First-principles data

Task: estimate the r2SCAN result for LaCuSeS (P2₁/c).
Answer: total magnetic moment per atom 0.00 μB/atom

Task: estimate the GW (G0W0@PBE) result for wurtzite GaP (P63mc).
Answer: computed electronic band gap 2.15 eV
Measurements on GaP (wurtzite, P63mc) find a band gap of 2.13 eV (nanostructure, 4 K).

Task: estimate the PBEsol on HSE06 bands with spin–orbit coupling result for BeZnS₂ (P3m1) (+1.5% isotropic strain within the (0001) plane).
Answer: 300 K electron mobility averaged over x, y and z 69.02 cm²/Vs, average in-plane electron mobility at 300 K (strain plane) 74.80 cm²/Vs, out-of-plane electron mobility at 300 K under in-plane strain 57.47 cm²/Vs, hole mobility at 300 K averaged over x, y and z 45.59 cm²/Vs, average μh in the strain plane at 300 K 51.14 cm²/Vs and μh (300 K, perpendicular to the strained plane) 34.48 cm²/Vs

Q: What does r2SCAN give for Dion–Jacobson layered perovskite RbSr₂Ta₃O₁₀?
A: The computed min. direct gap is 2.92 eV.

Q: What does PBE give for InAl₂P₃ (P3m1) (+1% [11̄00] uniaxial strain)?
A: The total (electronic + ionic) dielectric constant is 11.6.

Q: What does r2SCAN+D3(BJ) give for ordered HgSe₀.₅Te₀.₅ (P4̄m2) (using the Cd₂SeTe cell parameters)?
A: The computed electronic band gap is 0.00 eV.

Task: estimate the a switching path (energies and Berry phases in r2SCAN) result for WOSCl (C2).
Answer: intrinsic coercive electric field Ec 1.5 MV/cm

Q: What does PBEsol give for WHfC₂ (P6̄m2)?
A: The phonon-limited basal-plane resistivity at 300 K is 46.97 uOhm cm, the phonon resistivity ρph parallel to c at T = 300 K is 114.7 uOhm cm, the e-ph coupling constant is 1.120 and the electron mean free path at 300 K is 1.876 nm.